{"formula": "BaCu2Se2", "sg": "No. 139", "xc": "DFT-r2SCAN", "modulus of rigidity [GPa]": 22.3, "modulus of elasticity in tension [GPa]": 59.8, "Poisson's coefficient ν": 0.34, "density [g/cm³]": 6.52, "hydrostatic bulk modulus [GPa]": 61.7, "elastic anisotropy index Aᵁ": 1.1}
{"formula": "NaLiMgF4", "sg": "No. 74", "xc": "DFT-r2SCAN", "ΔE_hull [meV atom⁻¹]": 62, "cohesive energy E_c [eV/atom]": 4.48, "density [g/cm³]": 2.64}
{"formula": "Li2Ag2MgCl6", "sg": "No. 12", "xc": "r²SCAN shifted to the HSE06 gap", "photon energy at which the direct absorption coefficient reaches 1 μm⁻¹ [eV]": 5.27, "computed onset energy in excess of the band gap E_g [eV]": 0.78, "photon energy at which the direct absorption coefficient reaches 10 μm⁻¹ [eV]": 6.15, "direct absorption coefficient at 589 nm [per μm]": 0.00, "η_max of an ideal 0.5 μm thick solar cell (direct transitions only) [%]": 0.0}
{"formula": "ordered Zn0.8Hg0.2Te", "sg": "No. 160", "xc": "BEEF-vdW", "remark": "doubtful: the gap is so narrow that the bands may be inverted", "orientationally averaged effective hole mass (harmonic average) [m0]": 0.107}
{"formula": "Ag2GaBSe4", "sg": "No. 82", "case": "Va_{B} center", "xc": "r²SCAN with HSE06 band edges", "remark": "further charges may be stable", "trap level E_t − E_v (0/1+) [eV]": 0.29, "donor ionization energy (0/1+) [eV]": 1.64}
{"formula": "B20 RuGe", "sg": "P213", "xc": "evGW0 from r²SCAN", "lowest direct quasiparticle bandgap at the evGW₀ level [eV]": 0.44, "measured": "band gap = 0.15 eV (B20 cubic, ceramic, electrical resistivity)"}
{"formula": "Li4HfTiO6", "sg": "No. 15", "case": "neutral Va_{O} center", "xc": "DFT-r2SCAN", "change in net spin moment caused by a single vacancy [μ_B]": 0.00}
{"formula": "Fe2MoO6", "sg": "No. 60", "xc": "r²SCAN+U", "maximum local magnetic moment [μ_B]": 3.76, "volume magnetization μ_0M [T]": 0.00, "E(lowest non-FM order) − E(FM) [meV per magnetic atom]": -199.8}
{"formula": "Na3As(0001) on a Xe(111) substrate", "xc": "r²SCAN+rVV10", "W_sep [J/m²]": 0.123, "shortest distance across the interface [angstrom]": 3.47, "interfacial dipole [eV]": 0.153}
{"formula": "Ba4Mn3O10", "sg": "No. 64", "xc": "r²SCAN+U", "elastic constant C11 [GPa]": 207, "elastic constant C12 [GPa]": 74.8, "elastic constant C13 [GPa]": 63.4, "elastic constant C22 [GPa]": 193, "elastic constant C23 [GPa]": 78.5, "elastic constant C33 [GPa]": 169}
{"formula": "Ti2NbP2", "sg": "P4/mbm", "xc": "DFT-r2SCAN", "electric field gradient (EFG) V_zz at titanium nuclei [×10²¹ V/m²]": 2.39, "η_Q(Ti)": 0.21, "magnitude of the Ti quadrupole coupling constant [MHz]": 14.3, "highest-frequency Ti NQR line [MHz]": 3.04, "electric field gradient (EFG) V_zz at niobium nuclei [×10²¹ V/m²]": -4.24, "η_Q(Nb)": 0.00}
{"formula": "a-Si0.4Al0.38B0.22O1.3N0.27", "xc": "r²SCAN+rVV10", "remark": "a learned potential made the glass", "average Born dynamical charge of aluminum [e]": 2.75, "average Born dynamical charge of boron [e]": 2.10, "average Born dynamical charge of nitrogen [e]": -2.01, "average Born dynamical charge of oxygen [e]": -1.73, "average Born dynamical charge of silicon [e]": 3.17}
{"formula": "LiBiGe2O6", "sg": "C2/c", "xc": "DFT-r2SCAN", "computed band gap [eV]": 3.3}
{"formula": "Ag3SO4F", "sg": "P-43m", "case": "-2% uniaxial strain along [110]", "xc": "DFT-r2SCAN", "volume [Å³ per atom]": 14}
{"formula": "CoAl6Si2", "sg": "No. 189", "xc": "DFT-r2SCAN", "electric field gradient (EFG) V_zz at cobalt nuclei [×10²¹ V/m²]": 2.23, "η_Q(Co)": 0.00, "magnitude of the Co quadrupole coupling constant [MHz]": 22.6, "highest-frequency Co NQR line [MHz]": 4.85, "electric field gradient (EFG) V_zz at silicon nuclei [×10²¹ V/m²]": 1.34, "η_Q(Si)": 0.00}
{"formula": "Sc2AsBrCl", "sg": "No. 156", "xc": "r²SCAN+rVV10", "computed band gap [eV]": 0.0}
{"formula": "Mg2SI2", "sg": "No. 165", "xc": "r²SCAN+rVV10", "energy barrier for interlayer sliding [meV Å⁻²]": 0.28, "sliding energy barrier (higher value if there are two interlayer gaps) [meV Å⁻²]": 0.28}
{"formula": "CuHg2GaS4", "sg": "No. 82", "xc": "DFT-r2SCAN", "compression modulus [GPa]": 70}
{"formula": "BaCaTi2O6", "sg": "No. 38", "case": "600 K", "xc": "DFT-r2SCAN", "median heat-carrier MFP [nm]": 6.2, "thermal-conductivity-weighted median phonon group velocity [km s⁻¹]": 3.4, "median τ_ph (heat carriers) [ps]": 2.1}
{"formula": "CaCu2Sn", "sg": "No. 194", "xc": "DFT-r2SCAN", "real part of the relative permittivity at 633 nm": -4.9, "absorptive part ε_2 of the complex permittivity for 633 nm light": 11}
{"formula": "Ba3Mg2Cu2P4", "sg": "P-3m1", "xc": "DFT-r2SCAN", "Ba root mean square displacement (1D RMSD) at 0 K [angstrom]": 0.039, "Mg root mean square displacement (1D RMSD) at 0 K [angstrom]": 0.056, "Cu root mean square displacement (1D RMSD) at 0 K [angstrom]": 0.050, "P root mean square displacement (1D RMSD) at 0 K [angstrom]": 0.052}
{"formula": "NdEr3S6", "sg": "No. 11", "case": "N_{S} center, Wyckoff position 2e at (0.39, 0.25, 0.56)", "xc": "r²SCAN with HSE06 band edges", "remark": "further charges may be stable", "free-to-bound emission linewidth at 300 K (electron capture in charge state 0) [eV]": 0.46}
{"formula": "BaCe2O4", "sg": "No. 62", "case": "300 K", "xc": "r²SCAN+U", "lattice thermal conductivity along the a axis [W/(m·K)]": 1.9, "b-axis lattice thermal conductivity [W/(m·K)]": 4.1, "phonon thermal conductivity parallel to c [W/(m·K)]": 1.8}
{"formula": "formic acid (CH2O2)", "sg": "No. 33", "xc": "r²SCAN+rVV10", "ΔH_f [eV/atom]": -0.9}